First-principles data

NbNi$_{3}$Zn$_{2}$ (P4/mmm) by DFT (r2SCAN) → absorptive part of the interband relative permittivity at 3 eV 12, absorptive part of the interband relative permittivity at 5 eV 9.4
calcium fluoride (110)/silver copper sulfide (010), lattice match 2 by r²SCAN+rVV10 with HSE06 band edges → valence band offset ΔE$_{v}$ (positive if lower in AgCuS) -3.03 eV, conduction band offset ΔE$_{c}$ (positive if lower in AgCuS) 5.34 eV
Bi$_{2}$CdS$_{4}$ (C2/m) by r²SCAN+rVV10 → computed minimum vertical gap between the valence and conduction bands 1.78 eV
WNbS$_{2}$Se$_{2}$ (P-6m2) by GFN1-xTB (tight binding) → volume 17.4 Å³/atom
LaRh$_{2}$Si$_{2}$N (I4/mmm), +1.5% (100) biaxial strain by DFT-PBEsol → lowest zone-center optical phonon frequency (negative if imaginary) 101.1 1/cm
Ti$_{6}$BSb$_{2}$ (P-62m) by DFT (r2SCAN) → G 79.6 GPa, E-modulus 199 GPa, Poisson ratio (ν) 0.25, volumetric mass density 6.00 g cm⁻³, bulk modulus (K) 130 GPa, universal elastic anisotropy index 0.15
Ba$_{3}$V$_{1.5}$P$_{0.5}$O$_{8}$ (R-3m), randomly mixed alloy by hybrid DFT (HSE06) → E$_{c}$(k ≈ (0.42, 0, 0.93)) − E$_{VBM}$ 5.38 eV, E$_{c}$(k ≈ (0.26, 0.29, 1.48)) − E$_{VBM}$ 5.54 eV, E$_{c}$(k ≈ (0.17, 0, 1.47)) − E$_{VBM}$ 5.54 eV
InP$_{3}$O$_{9}$ (Cc) by DFT (r2SCAN) → volume 13.3 Å³/atom; vs experiment: volume 13.12 Å³/atom (diffraction)
MoFeRuZn (F-43m) by DFT (r2SCAN) → Zn 3d orbital occupancy per atom 9.9, occupied Zn 3d band center relative to the Fermi level -7.38 eV
LaMgZn$_{2}$Si$_{2}$ (P-3m1) by DFT (r2SCAN) → absorptive part of the interband relative permittivity at 0.5 eV 21, absorptive part of the interband relative permittivity at 0.75 eV 19, absorptive part of the interband relative permittivity at 1 eV 18, absorptive part of the interband relative permittivity at 1.25 eV 24, absorptive part of the interband relative permittivity at 1.5 eV 21, absorptive part of the interband relative permittivity at 2 eV 22
Cs$_{3}$RbTe$_{2}$ (P-4m2), -0.75% (001) biaxial strain by r²SCAN+D3(BJ) → lowest zone-center optical phonon frequency (negative if imaginary) 36.39 1/cm, average ε$_{∞}$ 3.312, static refractive index n(0) averaged over directions 1.820, linear birefringence (e-ray index minus o-ray index) 0.004
KY$_{2}$F$_{7}$ (Cmmm), with the lattice vectors of KSc$_{2}$F$_{7}$ by DD-r²SCANH+SOC → computed min. direct gap 11.66 eV
Ba$_{3}$ZrTi$_{2}$O$_{9}$ (Amm2), at 6 GPa by DD-RSH-CAM → computed electronic band gap 4.56 eV
ZrNBr (R-3m), S$_\text{N}$ by hybrid DFT (HSE06) → donor level (0/+) above E$_{v}$ 2.27 eV, donor level (0/+) below E$_{c}$ 0.10 eV
NbSi$_{5}$C$_{6}$ (P3m1) by rSCAN (remark: doubtful: it includes the strain energy of another functional's geometry) → E$_{form}$ -0.18 eV/atom
B2 PdLi by hybrid DFT (HSE06) → computed electronic band gap 0.00 eV